Calculated properties

Within r2SCAN shifted to the HSE06 gap, GeO5PdSr [C2/c, No. 15] is found to have a calculated onset energy in excess of the band gap E_g of 0.28 eV, a photon energy at which the direct absorption coefficient reaches 10 μm⁻¹ of 2.96 eV, a direct optical absorption coefficient α at λ = 589 nm of 7.7 per μm and an ideal solar cell efficiency η (thickness L = 0.5 μm, direct absorption) of 24.4 %.
Within r2SCAN+rVV10, a-Hf0.6Ti0.4O2 (remark: a learned potential made the glass) is found to have a high-frequency relative permittivity (ε_∞) of 4.80 and a relative permittivity ε_r (static) of 22.4.
Within DFT (r2SCAN), As2Cu2O10U [C2/m, No. 12] is found to have a modulus of the Cu atomic spin moment with SO coupling of 0.69 μ_B.
Within DFT (r2SCAN), CaLu2O4 [Pnma, No. 62] is found to have a dν/dP of the highest-wavenumber mode of 3.9 cm-1/GPa, a mode Grüneisen parameter γ(ω_max) of 0.72, a minimum of −∂ln ω_i/∂ln V over modes with ω_i ≥ 50 cm-1 of -0.5 and a K_0 of 122 GPa.
CuAu-ordered CuInSe2 (at 300 kelvin) was studied in r2SCAN+rVV10, where its lattice thermal conductivity (k_L) equals 7.9 W m-1 K-1, its lattice thermal conductivity κ_pure of isotopically pure material equals 7.9 W m-1 K-1, its κ_lat (grain size 100 nm) equals 3.4 W m-1 K-1, its lattice thermal diffusivity equals 4.8 mm²/s, its volumetric heat capacity at constant volume equals 1.64 MJ/(m³ K) and its C_v-weighted anharmonic phonon linewidth as % of frequency equals 3.9. Experiment gives CuInSe2 (chalcopyrite, I-42d) a thermal conductivity of 8.6 W/(m K).
BaGa4Ge3 [P4/mmm, No. 123] was studied in DFT (r2SCAN), where its interband part of Im ε(ω) at a photon energy of 0.5 eV equals 46, its interband part of Im ε(ω) at a photon energy of 0.75 eV equals 33, its interband part of Im ε(ω) at a photon energy of 1 eV equals 36, its interband part of Im ε(ω) at a photon energy of 1.25 eV equals 34, its interband part of Im ε(ω) at a photon energy of 1.5 eV equals 28 and its interband part of Im ε(ω) at a photon energy of 2 eV equals 18.
Within hybrid DFT (HSE06), CoPd2PtS6 [R-3, No. 148] is found to have a calculated bandgap of 0.00 eV.
layered perovskite MoO4Sr2 (ε = +2% along [001], all other strain components zero) was studied in DFT (PBEsol), where its calculated bandgap equals 0.00 eV. Measurements on unstrained MoO4Sr2 (I4/mmm) find a band gap of 0 eV (a metal, no gap).
Within PET-OMat-S (machine-learned potential), In2Mg4Pt3Rh3 [Pmma, No. 51] ((2,2) superlattice) is found to have a heat of formation of -0.60 eV atom⁻¹.
An O interstitial in ordered Ga1.5Al0.5O3 [R-3, No. 148] (under the most favorable growth conditions for the defect) was studied in r2SCAN with HSE06 band edges, where its defect formation energy ΔH_D,q (q = +2, E_F = E_V) equals 2.23 eV, its defect formation energy ΔH_D,q (q = +1, E_F = E_V) equals 2.98 eV, its defect formation energy ΔH_D,q (q = 0, E_F = E_V) equals 4.38 eV, its defect formation energy ΔH_D,q (q = -1, E_F = E_V) equals 8.18 eV and its defect formation energy ΔH_D,q (q = -2, E_F = E_V) equals 11.34 eV.
Within DFT (r2SCAN), Se4V5 [C2/m, No. 12] is found to have a dν/dP of the highest-wavenumber mode of 4.8 cm-1/GPa, a mode Grüneisen parameter γ(ω_max) of 0.93, a minimum of −∂ln ω_i/∂ln V over modes with ω_i ≥ 50 cm-1 of 0.6 and a K_0 of 60 GPa.
Within DFT (r2SCAN), AgF6LuRb2 [I4/m, No. 87] is found to have a 11 component of the elastic stiffness tensor in Voigt notation of 55.3 GPa, a 12 component of the elastic stiffness tensor in Voigt notation of 35.5 GPa, a 13 component of the elastic stiffness tensor in Voigt notation of 39.2 GPa, a 33 component of the elastic stiffness tensor in Voigt notation of 73.6 GPa, a 44 component of the elastic stiffness tensor in Voigt notation of 2.9 GPa and a 66 component of the elastic stiffness tensor in Voigt notation of 15.0 GPa.
A neutral Ge vacancy in Ge4Ir [P3_121, No. 152] (Ge-rich growth conditions, Wyckoff site 3b, x = 0.07, y = 0, z = 5/6) was studied in DFT (r2SCAN), where its defect formation enthalpy ΔH_f equals 0.34 eV.
Within DFT (r2SCAN), Cu12Pd3Pt [P4/mmm, No. 123] is found to have a plasma energy ħω_p of 6.71 eV, a Fermi velocity v_F (rms) of 7.35 ×10⁵ m/s, a ρ_0λ product of 8.83 ×10⁻¹⁶ Ω m², an ω_p,min of 6.68 eV, a plasma frequency along the direction where it is highest of 6.76 eV and a ρλ product along the best axis of 8.64 ×10⁻¹⁶ Ω m².
BBr4Rb [Pmn2_1, No. 31] was studied in r2SCAN + spin-orbit coupling, where its spin-splitting energy ΔE (VB) equals 0.00 meV, its valence-band spin-splitting constant equals 0.11 eV Å and its spin splitting Δ_CB equals 0.00 meV.
Within DFT (r2SCAN), GeInSbTe4 [Pnma, No. 62] is found to have a calculated bandgap of 0.17 eV.
Within Slack's formula on r2SCAN+D4's elastic constants, MoSeTe [P-3m1, No. 164] is found to have a κ_L (Slack, 300 K) of 5.4 W m-1 K-1.
Within DFT (r2SCAN), ordered ZnSe0.25S0.75 [P-43m, No. 215] is found to have a mean coefficient of linear thermal expansion at 100 K of 2.9 ppm/K, a mean coefficient of linear thermal expansion at 200 K of 6.4 ppm/K, a mean coefficient of linear thermal expansion at room temperature of 7.5 ppm/K, a mean coefficient of linear thermal expansion at 400 K of 8.0 ppm/K, a mean coefficient of linear thermal expansion at 500 K of 8.2 ppm/K and a mean coefficient of linear thermal expansion at 700 K of 8.4 ppm/K.
amorphous Ge47As15Te38 was studied in r2SCAN+rVV10 (remark: a learned potential made the glass), where its material density equals 5.397 g/cm³, its elastic modulus (E) equals 34.047 GPa, its average coordination number Z equals 3.100, its bond length (mean) equals 2.622 Å and its energy of formation from the elements equals 0.080 eV atom⁻¹.
Gd3ScS [Pm-3m] was studied in DFT (PBEsol), where its elastic stiffness constant C44 equals 21.04 GPa, its largest on-site spin moment equals 7.037 μ_B, its Poisson's ratio from the Hill-averaged bulk and shear moduli equals 0.270, its longitudinal acoustic velocity (polycrystalline average) equals 3.901 km s⁻¹, its S-wave velocity of the polycrystalline material equals 2.191 km s⁻¹ and its elastic Debye temperature θ_D equals 237.1 K.
Cu2TcI6 [R-3] was studied in r2SCAN+rVV10, where its barrier height for layer gliding equals 1.85 meV/Å² and its sliding energy barrier (higher value if there are two interlayer gaps) equals 1.85 meV/Å².
Within DFT (r2SCAN), F7FrRb2Si [P4/mbm, No. 127] is found to have a 4p orbital population per Rb atom (occupied states) of 6.0, a normalized first moment of the occupied Rb 4p projected density of states about the VBM of -8.42 eV, a 3p orbital population per Si atom (occupied states) of 0.6, a normalized first moment of the occupied Si 3p projected density of states about the VBM of -5.71 eV, a 2p orbital population per F atom (occupied states) of 5.7 and a normalized first moment of the occupied F 2p projected density of states about the VBM of -3.24 eV.
Within DFT (PBEsol), Be2CdS4Zn [Pm, No. 6] is found to have a mean atomic volume of 17.6 Å3/atom.
Within v2-sregTM, Pt3Al [Pm-3m] (+2% biaxial strain in the (111) plane) is found to have a near-Fermi-level density of states (DOS, window half-width ≈ 0.2 eV) of 0.685 states/eV per atom and an average Fermi velocity of 3.826 10⁵ m/s.